In experiments on Nb2O5 (phase not stated), the band gap is 3.41 eV. When Nb2O5 (C2/m) is calculated with HSE06, the calculated band gap is 4.00 eV.

When Cd2Cs (Imma) is calculated with HSEsol+SOC, the calculated band gap is 0.00 eV.

We ran HSE06 on Ba4AsNI2 (P2/m) and found that its calculated band gap is 1.61 eV.

We ran HSE06 on FePt6Cu2 (P42/mnm) and found that its calculated band gap is 0.00 eV.

As measured, AlSb (F-43m) has a band gap of 1.6 eV (sphalerite, 298 K). When AlSb (F-43m) (on the r2SCAN+rVV10 structure) is calculated with HSE06 with spin-orbit coupling, the calculated band gap is 1.54 eV.

We ran HSE06 on CdYbBaSbP (Cmc2_1) and found that its calculated band gap is 0.59 eV.

When a sheet of Al2Mg2S3Te2 (P-3m1) (2-layer stack) is calculated with HSE06+D3, the calculated band gap is 3.06 eV.

We ran HSE06 on Cu4Tl3NaTe2O12 (C2/m) and found that its calculated band gap is 3.09 eV.

Measurements on La3CuGeS7 (P63) find a band gap of 2.57 eV. When La3CuGeS7 (P63) is calculated with HSE06, the calculated band gap is 2.70 eV.

When CuRhNi (P3m1) is calculated with HSE06, the calculated band gap is 0.00 eV.

When Pt5ScAs (P4/mmm) is calculated with HSE06, the calculated band gap is 0.00 eV.

We ran vdW-DF-cx on the (111) surface of AgPd3 (Pm-3m) (slab thickness = 11.3 Å) and found that its calculated band gap is 0.00 eV.

When MoYC2 (P6_3/mmc) is calculated with HSE06, the calculated band gap is 0.00 eV.

We ran HSE06 on Gd5As2O10Cl (C2/m) and found that its calculated band gap is 4.48 eV.

When RbCl2F (P4/mmm) (uniaxial [100] strain of +0.5%) is calculated with B3LYP, the calculated band gap is 4.18 eV.

When ZrCu2Ba2S5 (C2/m) is calculated with HSE06, the calculated band gap is 0.96 eV.